## Au(110)/SnO2(100) interface, coincidence cell 2
r2SCAN+rVV10 results
shortest nearest-neighbor distance across the interface: 2.21 Å
interface dipole barrier: -1.11 eV

## Zn2GaCr3Te8 (R-3m)
r2SCAN+rVV10 results
bulk modulus K: 59 GPa

## C14H10O5 (P-1)
r2SCAN+rVV10 results
calculated bandgap energy: 3.20 eV

## a-SiO2/largely crystalline HfO2 stack with a dipole layer of 75% Y/25% Mg oxide
DFT (r2SCAN) results
remark: a learned potential made the glass
shift in threshold voltage: -0.417 V
thickness increase: 2.298 Å
ΔE per cation vs. crystalline oxide: -0.009 eV

## FrK2TaPo4 (I-42m)
r2SCAN+rVV10 results
effective mass of electrons: 0.85 m0

## W2FeB6 (P63/mmc)
DFT (r2SCAN) results
mass density: 9.98 g/cm3
cohesive energy (E_coh): 6.66 eV atom⁻¹
Fermi-level density of states: 0.185 per eV per atom

## gamma-Ag5Zn8
DFT (r2SCAN) results
average Bader volume per Ag atom: 17.5 Å³
average Bader volume per Zn atom: 14.1 Å³

## Cs2OsBr5Cl (I4mm)
r2SCAN+rVV10 shifted to the HSE06 gap results
static refractive index n(0): 2.00
electronic dielectric constant: 3.99
589 nm refractive index: 2.14
Δn (long-wavelength limit): 0.039
birefringence value (Δn) at λ = 589 nm: 0.110
optical absorption edge at 1 μm⁻¹ (direct transitions only): 2.67 eV

## PbZn3O4 (P-4m2)
hybrid DFT (HSE06) results
calculated bandgap energy: 1.41 eV

## Mg3SiPN5 (P212121)
r2SCAN+rVV10 results
cell volume per atom: 10.7 Å³ per atom

## Y4PtSe2S (P2/m)
DFT (r2SCAN) results
intraband plasma frequency: 2.68 eV
rms band velocity at the Fermi level: 3.67 ×10⁵ m/s
ρ_0λ product: 26.8 ×10⁻¹⁶ Ω m²
minimum unscreened plasma frequency: 2.45 eV
maximum plasma frequency: 3.07 eV
ρ × λ (best axis): 21.2 ×10⁻¹⁶ Ω m²

## Fm-3m Co(100) on Cmce Bi2TeO6(010)
r2SCAN+rVV10 results
shortest nearest-neighbor distance across the interface: 1.89 Å
interface dipole barrier: -0.89 eV

## MgCo3In2 (P4/mmm)
DFT (r2SCAN) results
calculated bandgap energy: 0.00 eV

## PbSb2O6-type SrSb2O6 (P-31m), at 600 K
DFT (r2SCAN) results
wavenumber below which vibrational modes carry 50% of the heat current: 77 1/cm
wavenumber below which vibrational modes carry 90% of the heat current: 289 1/cm

## Cr2NiIr2 (C2/m)
DFT (r2SCAN) results
stiffness matrix element C44: 179 GPa
stiffness matrix element C55: 107 GPa
stiffness matrix element C66: 164 GPa
stiffness matrix element C15: -28.6 GPa
stiffness matrix element C25: -2.8 GPa
stiffness matrix element C35: 13.7 GPa

## alumina (Al2O3) (R3m), ε_biax = +1.2% in the (10-10) plane
hybrid DFT (HSE06) results
cell volume per atom: 9.1 Å³ per atom
lab value: unstrained Al2O3 (R-3c): volume = 8.49 Å³/atom (298 K, diffraction)